Task: give the experimental result for GePt (Pnma, 8 atoms per cell, diffraction).
Answer: unit cell volume 128.6 Å³

Q: What unit cell volume has been measured for Nd3Ag4Sn4 (Immm, Z = 2, powder diffraction)?
A: 523.6 Å³.

Task: give the experimental result for LiF (rock salt, Fm-3m, Z = 4).
Answer: unit cell volume 65.21 Å³

Q: What unit cell volume has been measured for Cs2MgH4 (I4/mmm, Z = 2, X-ray and neutron powder diffraction at ambient conditions)?
A: 276.3 Å³.

Task: give the experimental result for KH5C6O6Cl2 (P21/c, 80 atoms per cell, 293 K, diffraction).
Answer: unit cell volume 978.7 Å³

Task: give the experimental result for HoPt2 (Fd-3m, 24 atoms per cell, powder X-ray diffraction).
Answer: unit cell volume 437.4 Å³

Task: give the experimental result for Ba5Dy8Zn4O21 (I4/m, 76 atoms per cell, diffraction).
Answer: unit cell volume 1091 Å³

Q: What unit cell volume has been measured for C14H22I2N2O4PtS2 (P-1, Z = 1, 293 K, diffraction)?
A: 560.5 Å³.

Task: give the experimental result for AuIn2 (Fm-3m, Z = 4, 4.2 K).
Answer: unit cell volume 273 Å³

Q: What unit cell volume has been measured for NbS (NiAs type, P63/mmc, Z = 2, with excess S, X-ray powder diffraction)?
A: 61.67 Å³.

Q: What unit cell volume has been measured for UAl3 (Pm-3m, Z = 1, diffraction)?
A: 76.93 Å³.

Task: give the experimental result for B (tetragonal T-50, P42/nnm, 50 atoms per cell, single crystal).
Answer: unit cell volume 383.4 Å³

Q: What unit cell volume has been measured for Sn (I41/amd, 4 atoms per cell, 298 K, diffraction)?
A: 108.2 Å³.

Q: What unit cell volume has been measured for Co4B6O13 (I-43m, Z = 2, diffraction)?
A: 418.9 Å³.

Q: What unit cell volume has been measured for MgCuSn (F-43m, Z = 4)?
A: 240.6 Å³.

Task: give the experimental result for CuIr2S4 (cubic spinel (Phase I), Fd-3m, 56 atoms per cell, 300 K, synchrotron powder X-ray diffraction).
Answer: unit cell volume 960.8 Å³

Q: What unit cell volume has been measured for VC (Fm-3m, 8 atoms per cell)?
A: 71.68 Å³.

Q: What unit cell volume has been measured for Ag2O (anti-CdI2 type, P-3m1, 3 atoms per cell, high-temperature/high-pressure form)?
A: 40.38 Å³.

Task: give the experimental result for CuH16C4SN4O4 (Cmce, 240 atoms per cell, 110 K, diffraction).
Answer: unit cell volume 1939 Å³

Task: give the experimental result for NdTlAg2S3 (Pnma, 28 atoms per cell, 296 K, diffraction).
Answer: unit cell volume 655.9 Å³

Task: give the experimental result for K2SrP4O12 (I-4, 38 atoms per cell, diffraction).
Answer: unit cell volume 563.7 Å³

Task: give the experimental result for AgLuTe2 (trigonal, CuScS2 type, P3m1, Z = 1).
Answer: unit cell volume 110.8 Å³

Task: give the experimental result for CaCu3Ru4O12 (Im-3, Z = 2).
Answer: unit cell volume 406.8 Å³

Task: give the experimental result for Mn3Si (BiF3 type, Fm-3m, 16 atoms per cell, superstructure cell).
Answer: unit cell volume 187.3 Å³

Q: What unit cell volume has been measured for ZnTe (zincblende, F-43m, Z = 4, 298 K)?
A: 225 Å³.

Task: give the experimental result for Zr5Si3 (Mn5Si3 type, P63/mcm, 16 atoms per cell).
Answer: unit cell volume 299.3 Å³

Task: give the experimental result for NdCo2As2 (I4/mmm, 10 atoms per cell, 295 K, powder X-ray diffraction).
Answer: unit cell volume 161.7 Å³

Task: give the experimental result for W (bcc, Im-3m, 2 atoms per cell, x-ray powder diffraction).
Answer: unit cell volume 31.73 Å³

Q: What unit cell volume has been measured for Ca2HN (Fd-3m, 64 atoms per cell, 293 K, diffraction)?
A: 1042 Å³.

Task: give the experimental result for GdPt2 (MgCu2 type, Fd-3m, 24 atoms per cell).
Answer: unit cell volume 445.4 Å³

Task: give the experimental result for GaN (cubic, F-43m, 8 atoms per cell).
Answer: unit cell volume 91.79 Å³

Task: give the experimental result for Ba3Nb4TiO15 (filled tetragonal tungsten bronze, P4bm, Z = 2, diffraction).
Answer: unit cell volume 629.6 Å³